1. cubic ZnS: r²SCAN+D4 length of lattice vector a 5.369 Å [experiment: a = 5.41 Å (cubic (c-ZnS))]
2. La4C2Br5 (space group Immm): r²SCAN+rVV10 V/N 27 Å^3/atom
3. MgBeSe2 (space group I-42d), conduction electrons: HSE06+SOC thermopower at 300 K for a doping level of 1e+18 cm⁻³ -369 uV/K, thermopower at 300 K for a doping level of 1e+19 cm⁻³ -182 uV/K, thermopower at 300 K for a doping level of 1e+20 cm⁻³ -53 uV/K
4. Ca4P2O (space group I4/mmm): r²SCAN shifted to the HSE06 gap calculated absorption onset energy minus bandgap 0.25 eV, lowest photon energy with direct absorption coefficient α_dir ≥ 10 μm⁻¹ 3.11 eV, α at 589 nm (direct transitions only) 0.00 per μm, ideal solar cell efficiency η (thickness L = 0.5 μm, direct absorption) 14.0 %
5. CaYPd4Si2P2 (space group P4mm), 1 + 1 superlattice: optB88-vdW (remark: doubtful: the k-mesh, or the interpolation on it, may be too coarse) density of states within about 0.4 eV of the Fermi energy 0.422 states/eV per atom
6. NiTaO4 (space group I41md), at 600 K: r²SCAN+U phonon thermal conductivity along the a axis 3.7 W/m-K, b-axis lattice thermal conductivity 3.7 W/m-K, c-axis lattice thermal conductivity 4.7 W/m-K
7. CaGaSi (space group I4_1md): DFT (r2SCAN) reflectance at 450 nm 40 %, reflectance at 550 nm 39 %, reflectance at 633 nm 37 %, reflectance at 650 nm 38 %
8. C10H5Cl2NO2 (space group P-1), at 2 GPa: rVV10 V/N 10 Å^3/atom [experiment: C10H5Cl2NO2 (P-1) at ambient pressure: volume 11.82 Å³/atom (173 K, diffraction)]